First-principles data

At the r2SCAN with HSE06 band edges level, a lithium-on-magnesium substitution in tetragonal MgGeN₂ (I4̄2d) (remark: further charges may be stable) shows a unpaired electrons (charge 0) of 1 and a unpaired electrons (charge -1) of 0.00.

According to r2SCAN meta-GGA, tetragonal CoNi₂AuN (P4/mmm) has a magnetisation of 0.49 T and a spin polarisation at Fermi level of -48 %.

At the HSE06 hybrid DFT level, monoclinic Pb₃Zn₂S₅ (C2/m) shows a theoretical smallest direct gap of 1.385 eV.

According to r2SCAN meta-GGA, double perovskite Ca₂InTaO₆ has a hole mass (along b) of 4.5 m_e, a hole mass (at 8° from [10−1]) of 4.7 m_e and a hole mass (at 27° from the normal to the bc plane) of 5.4 m_e.

At the GGA-PBEsol level, rhombohedral AgIn₄ (R3̄m) shows a density of states within about 0.2 eV of the Fermi level of 0.446 states/eV per atom, an elastic constant C11 of 49.06 GPa, an elastic constant C12 of 47.01 GPa, an elastic constant C13 of 48.83 GPa, an elastic constant C33 of 58.17 GPa and an elastic constant C44 of -0.25 GPa.

According to r2SCAN+rVV10, a CoSi₂(111)/Na₂PtO₂(010) stack (remark: this method failed a lab check: work of separation) has a work of separation of 1.46 J/m².

According to r2SCAN+rVV10, monoclinic BaScBi₂ (C2/m) has a field gradient Vzz (Ba) of 2.60 ×10²¹ V/m², a field gradient's asymmetry (Ba) of 0.40, a quadrupole coupling size (Ba) of 14.9 MHz, a highest NQR line (Ba) of 7.62 MHz, a field gradient Vzz (Sc) of 1.57 ×10²¹ V/m² and a field gradient's asymmetry (Sc) of 0.72.

According to r2SCAN meta-GGA, orthorhombic LiZnPO₄·H₂O (Pna2₁) has an electron Frohlich coupling of 2.49, an electron polaron binding of 169 meV, an electron polaron mass of 0.88 m_e, a hole Frohlich coupling of 9.92 and a mean longitudinal polar phonon of 66 meV.

At the r2SCAN meta-GGA level, BiCu3O6 (Cmmm) (remark: metallic, and in good metals electrons carry most of the heat) shows a bulk over shear modulus of 2.70, a longitudinal sound speed of 5.78 km/s, a transverse sound speed of 2.88 km/s, a mean sound speed of 3.23 km/s, a Debye temperature of 430 K and a minimum lattice thermal conductivity of 1.3 W/(m K).

According to r2SCAN+rVV10, a TiGa₃(112)/Nb(100) stack has a work of separation of 3.45 J/m², a shortest distance across of 2.63 Å and a contact potential of 0.49 eV.

According to r2SCAN+rVV10, hexagonal WSe₂ (P6̄m2) has an energy above hull of 27 meV/atom, a cohesive energy of 5.19 eV/atom, a density of 8.39 g/cm³ and a formation energy with spin-orbit coupling of -0.562 eV/atom. When WSe2 (P63/mmc) is measured, the cohesive energy is 5.13 eV per atom (heats of formation) and the formation enthalpy is -185.3 kJ/mol (298 K). When WSe2 (hexagonal, P63/mmc) is measured, the density is 9.2 g/cm³ (298 K).

According to r2SCAN meta-GGA, C15 LaNi₂ (Fd3̄m) has a Poisson's ratio (Hill average) of 0.372, a longitudinal speed of sound in a polycrystal of 4.162 km/s, a transverse speed of sound in a polycrystal of 1.877 km/s and an elastic Debye temperature of 248.7 K.

At the r2SCAN meta-GGA level, hexagonal BaAuO₂ (P6₃/mmc) shows a net magnetic moment of 0.25 μB per atom.

According to r2SCAN+U+rVV10, Ni2IBr3 (P-3m1) has a sizes of spin moments (with spin-orbit coupling, Ni) of 1.59 μB and a sizes of spin moments (with spin-orbit coupling, I) of 0.15 μB.

According to r2SCAN meta-GGA, a neutral indium monovacancy in tetragonal MgCuIn₄ (I4/mcm) (supercell size: 24 atoms) has a mean outward shift of the defect site's first shell of neighbours of -0.041 Å and a largest shift of a host atom of 0.443 Å.

According to PBEsol+DMFT at 600 K with a fixed double counting, paramagnetic, Fe3B4 (Immm) has a paramagnet's gap by DMFT of 0.0 eV, a mass enhancement by DMFT of 2.53, an electronic heat capacity coefficient γ by DMFT, per formula unit of 47.3 mJ/(mol K²), a largest instantaneous local moment along one axis by DMFT of 1.87 μB and a paramagnet's largest lasting local moment along one axis by DMFT of 0.87 μB.

At the r2SCAN+rVV10 level, orthorhombic Ca₇Bi₃N₂ (Cmmm) shows a nearest neighbours (Ca–N) of 2.40 Å and a nearest neighbours (Ca–Bi) of 3.33 Å.

At the r2SCAN meta-GGA level, NiCuAl3 (P-3m1) shows an energy given off on taking up solid Al of 0.00 eV per Al atom and a mass that the first step takes up as Al of 0.0 %.

At the r2SCAN+rVV10 level, LiAgGa2Te4 (I-42m) shows a density of 5.38 g/cm³, an energy above competing phases of 26 meV/atom and a cohesive energy of 3.09 eV/atom.

At the r2SCAN meta-GGA level, CaMg2Pd (Cmcm) shows a formation energy of -0.48 eV per atom.

At the r2SCAN+U level, Tb2Cu(SO4)2(TeO3)2 (P-1) shows a formation energy of -2.10 eV per atom.

At the HSE06 hybrid DFT level, a praseodymium-on-cadmium substitution in rhombohedral CdInSbTe (R3m) (remark: 4f levels left out) shows a transition level above valence band (+1/0) of 0.81 eV and a transition level below conduction band (+1/0) of 0.00 eV.

According to r2SCAN meta-GGA, orthorhombic Sc₁₁Pd₄Ag₉ (Cmmm) has a mean Bader basin volume (Sc) of 11.8 Å³, a mean Bader basin volume (Pd) of 24.0 Å³ and a mean Bader basin volume (Ag) of 26.2 Å³.

At the r2SCAN meta-GGA level, orthorhombic LuCoGe (Pnma) shows a bulk modulus of 108 GPa.

At the DFT-LDA level, tetragonal HfPt₂Zn (P4/mmm) shows a lowest optical phonon at the zone centre (negative if imaginary) of 62.57 cm⁻¹.

According to r2SCAN meta-GGA, cubic Cs₃SeO₄F (P4̄3m) has a formation energy of -1.83 eV per atom.

According to r2SCAN meta-GGA, orthorhombic Sr₃Ga₂Ge₃ (Cmcm) has an interband ε2 (0.5 eV) of 30, an interband ε2 (0.75 eV) of 21, an interband ε2 (1 eV) of 17, an interband ε2 (1.25 eV) of 16, an interband ε2 (1.5 eV) of 16 and an interband ε2 (2 eV) of 17.

According to r2SCAN meta-GGA, tetragonal Y₂Pt₄InGa₃ (P4̄m2) has an interband ε2 (0.5 eV) of 74, an interband ε2 (0.75 eV) of 55, an interband ε2 (1 eV) of 35, an interband ε2 (1.25 eV) of 26, an interband ε2 (1.5 eV) of 24 and an interband ε2 (2 eV) of 10.

According to r2SCAN meta-GGA, a nickel-on-cobalt substitution in tetragonal Ti₃CoZn₂ (P4/mmm) (1 out of 4) (remark: doubtful: two programs disagree under PBEsol) has a largest spin moment on one atom of 1.506 μB.

At the HSE06 + SOC level, n-type conduction in tetragonal Cd₄BeS₅ (I4̄) shows a highest power factor over relaxation time (300 K) of 1.8 ×10¹⁰ W/(m K² s), a highest power factor over relaxation time (600 K) of 5.0 ×10¹⁰ W/(m K² s) and a highest power factor over relaxation time (900 K) of 8.9 ×10¹⁰ W/(m K² s).

According to HSE06 hybrid DFT, Si on Al's site in GaAl3N4 (Pmn21) (site 2a at 0 0.83 0.5) has a transition level above valence band (+1/0) of 4.91 eV and a transition level below conduction band (+1/0) of 0.06 eV.

At the HSE06 hybrid DFT level, orthorhombic BaSeCl (Immm) shows a theoretical least direct gap of 2.60 eV and a theoretical band gap with spin-orbit coupling of 2.07 eV.